PBEsol with the coupling to phonons predicts that BaGe3 (P63/mmc) has a linear specific heat coefficient of 6.03 mJ/(mol K²). Measurements on BaGe3 (I4/mmm) find a Sommerfeld coefficient of 6.32 mJ/(mol K²) (from the heat capacity, on a polycrystal). PBEsol with the coupling to phonons predicts that hcp elemental cadmium (P6_3/mmc, no. 194) (remark: relaxed again to a c axis 6% shorter than its try's) has a linear specific heat coefficient of 0.75 mJ/(mol K²). Experimentally, it has a Sommerfeld coefficient of 0.688 mJ/(mol K²) (from the heat capacity).